DFT results

- Nb2FeCo3 [#194]: r2SCAN net magnetization 0.00 Bohr magnetons per atom
- Tl3MnCl6 [#2]: r2SCAN+U+rVV10 net magnetization 0.00 Bohr magnetons per atom
- MgTi2Au [#129]: r2SCAN net magnetization 0.00 Bohr magnetons per atom
- CoNiCu3 [#44], under 5 GPa: OFR2 net magnetization 0.40 Bohr magnetons per atom
- Rb2CuPd2S4 [#63]: r2SCAN+rVV10 (remark: the magnetic order is undecided) net magnetization 0.00 Bohr magnetons per atom
- Co7Pt3 [C2/m]: r2SCAN+rVV10 net magnetization 1.50 Bohr magnetons per atom
- NiRh4Al3 [#123]: r2SCAN net magnetization 0.22 Bohr magnetons per atom
- Lu2Mn2O3Se2 [#139], in the Lu2Fe2O3Se2 lattice: PBEsol net magnetization 0.80 Bohr magnetons per atom
- UOBr3 [#136]: r2SCAN+rVV10 net magnetization 0.00 Bohr magnetons per atom
- In7As3Te6 [F222]: HSE06 net magnetization 0.00 Bohr magnetons per atom
- Ag2CdGeTe4 [#121]: r2SCAN net magnetization 0.00 Bohr magnetons per atom
- Mn2CoGe [P4/mmm], +3% biaxial strain in the (001) plane: HSE06 (remark: doubtful: it relaxed to a cell whose proportions differ from the given one's by over 8%) net magnetization 2.60 Bohr magnetons per atom; vs expt.: unstrained Mn2CoGe (F-43m): saturation moment per atom = 0.7475 μB (polycrystal, 5 K, SQUID)
- YIrSi [#129]: r2SCAN net magnetization 0.07 Bohr magnetons per atom
- Mg2TeSe [#156]: r2SCAN+rVV10 net magnetization 0.00 Bohr magnetons per atom
- Ni3In2O6 [#12]: r2SCAN net magnetization 0.00 Bohr magnetons per atom
- Pu2TiF8 [#12]: r2SCAN+U net magnetization 0.00 Bohr magnetons per atom
- BaLuCuFeO5 [#99], uniaxial strain ∥ [110]: -0.75%: r2SCAN (remark: not the ground state) net magnetization 0.54 Bohr magnetons per atom
- Gd2Au3In5 [Cmc21]: r2SCAN (remark: the magnetic order is undecided) net magnetization 0.01 Bohr magnetons per atom
- TaMnNi5Rh [#47], uniaxial strain ∥ [010]: -1.6%: r2SCAN net magnetization 0.67 Bohr magnetons per atom
- Ca2Co3Cd [#166], parallel spins: LDA net magnetization 0.56 Bohr magnetons per atom
- LiMn2Fe2(PO4)4 [#6]: r2SCAN+U net magnetization 0.00 Bohr magnetons per atom
- Ta4BTe8 [#55]: r2SCAN+rVV10 net magnetization 0.00 Bohr magnetons per atom
- KMnHP3O10 [#2]: r2SCAN+U net magnetization 0.25 Bohr magnetons per atom
- ZnSn2O5 [Cmcm]: HSE06 net magnetization 0.00 Bohr magnetons per atom